Formula & Space group & System & experimental value & Functional & Result \\
\hline
RhY$_3$B$_7$ & No. 63 & - & - & DFT-r2SCAN & d$_{NN}$(B–B) 1.75 angstrom; first-neighbor distance r(Rh–B) 2.32 angstrom; first-neighbor distance r(Y–B) 2.63 angstrom \\
MoTiC$_2$ & No. 194 & (20$\bar{2}$1) facet & - & DFT-r2SCAN & surface energy σ 2.96 J/m^2 \\
Zn$_2$HgK$_2$H$_6$ & No. 2 & - & - & DFT-r2SCAN & electron occupation of the 3p subshell per potassium atom 6.0; band center ε_3p − E$_{VBM}$ of occupied K states -12.82 eV; electron occupation of the 5d subshell per mercury atom 10; band center ε_5d − E$_{VBM}$ of occupied Hg states -5.03 eV; electron occupation of the 3d subshell per zinc atom 10; band center ε_3d − E$_{VBM}$ of occupied Zn states -5.38 eV \\
WS$_2$/GeH bilayer & - & - & - & HSE06 with r2SCAN's spin-orbit shift & calculated bandgap of GeH 1.95 eV; calculated bandgap of WS$_2$ 2.04 eV \\
C$_{12}$H$_5$Cl$_2$F$_4$Hg$_2$NO$_2$ & No. 4 & - & - & r2SCAN+rVV10 & energy above the ground-state hull 435 meV atom⁻¹; atomization energy per atom 4.71 eV per atom; crystallographic density D$_x$ 3.41 g cm⁻³; E$_{form}$ (SOC) -0.342 eV per atom \\
double perovskite TaInSr$_2$O$_6$ & - & - & band gap 3.84 eV (powder, diffuse reflectance) & DFT-HSE06 & calculated minimum direct energy gap 6.01 eV \\
TiYAs$_2$ & No. 166 & - & - & DFT-r2SCAN & As 4p-band center vs. E$_F$ (occupied states) -3.33 eV \\
Hf$_3$GeO$_8$ & No. 121 & - & - & DFT-r2SCAN & powder SHG coefficient 2.15 pm/V; largest nonlinear optical coefficient d with fundamental and second harmonic polarised in the same direction 2.94 pm/V; Miller's rule coefficient Δ 0.049 pm/V \\
InZnAsSe & No. 160 & - & - & r2SCAN+rVV10 and r2SCAN & stiffness matrix element C$_{11}$ 105 GPa; stiffness matrix element C$_{12}$ 42.5 GPa; stiffness matrix element C$_{13}$ 36.6 GPa; stiffness matrix element C$_{33}$ 113 GPa; stiffness matrix element C$_{44}$ 23.7 GPa; stiffness matrix element C$_{14}$ -9.4 GPa \\
Tl3PaPu3S8 & R-3m & - & - & r2SCAN+rVV10 & V/N 28.6 Å³ per atom \\
Dy2O2(CN2) & P-3m1 & at 300 K & - & DFT-r2SCAN & phonon thermal conductivity 9.2 W/m-K; lattice thermal conductivity κ$_l$ in the absence of isotopic disorder 9.2 W/m-K; κ$_{lat}$ (grain size 100 nm) 6.4 W/m-K; lattice thermal diffusivity (D$_{lat}$) 4.2 mm²/s; isochoric heat capacity Cv 2.17 MJ/(m³ K); anharmonic phonon line width in % of frequency (heat-capacity-weighted average) 1.8 \\
DyNbO4 & I41/a & W on Nb's site & - & r2SCAN with HSE06 band edges & unpaired electron count at charge +1 0.00; unpaired electron count at charge 0 1 \\
PuCdSr$_2$O$_6$ & No. 14 & - & - & DFT-HSE06 & calculated minimum direct energy gap 2.66 eV \\
tetragonal Bi$_2$O$_2$Se(112) on top of cubic BP(111)A, fit 2 & - & - & - & r2SCAN+rVV10 with HSE06 band edges & valence band offset (Bi$_2$O$_2$Se relative to BP) -0.762 eV; conduction band offset (Bi$_2$O$_2$Se relative to BP) -1.76 eV \\
Pr$_4$SiTe$_3$ & No. 139 & - & - & r2SCAN, with independent particles & film k at 365 nm 1.23; film RI at 365 nm 2.66 \\
ZrHf$_5$O$_6$ & No. 174 & - & - & SevenNet-0 (machine-learned potential) & lowest ω$_{opt}$(Γ) (< 0 if imaginary) 82.73 cm^-1 \\
Sr5YTe6 & C2/m & - & - & r2SCAN+rVV10 & shear modulus G 25.5 GPa; tensile modulus 63.4 GPa; Poisson's coefficient ν 0.24; crystallographic density D$_x$ 5.09 g cm⁻³; bulk modulus under hydrostatic loading 41.0 GPa; A$_U$ 1.3 \\
ordered In$_{0.5}$Al$_{1.5}$AsBi & No. 156 & - & - & rMS-RPBEl & V/N 29.2 Å³ per atom \\
Bi$_3$Sr$_6$O & No. 36 & (110) facet & - & r2SCAN+rVV10 & surface energy σ 0.54 J/m^2 \\
thiospinel Rh$_4$FeCuS$_8$ & - & - & - & DFT-r2SCAN & compression modulus 115 GPa \\
InTl$_3$Li$_2$I$_6$ & No. 12 & - & - & r2SCAN+rVV10 & first-neighbor distance r(Li–I) 2.92 angstrom; first-neighbor distance r(Tl–I) 3.33 angstrom; first-neighbor distance r(In–I) 3.35 angstrom \\
ScMg$_2$AgS$_4$ & No. 65 & - & - & r2SCAN+rVV10 & shear modulus G 40 GPa; tensile modulus 104 GPa \\
Th(NO$_3$)$_2$(OH)$_2$·2H$_2$O & No. 15 & - & - & r2SCAN+rVV10 & first-neighbor distance r(H–O) 0.97 angstrom; first-neighbor distance r(N–O) 1.23 angstrom; first-neighbor distance r(Th–O) 2.32 angstrom \\
PuMnTlCl$_6$ & No. 163 & - & - & r2SCAN+U & V$_{zz}$ at the Cl nucleus -5.31 ×10²¹ V/m²; chlorine electric field gradient (EFG) asymmetry parameter 0.38; Cl NQCC (absolute value) 10.5 MHz; maximum chlorine nuclear quadrupole resonance (NQR) frequency 5.37 MHz \\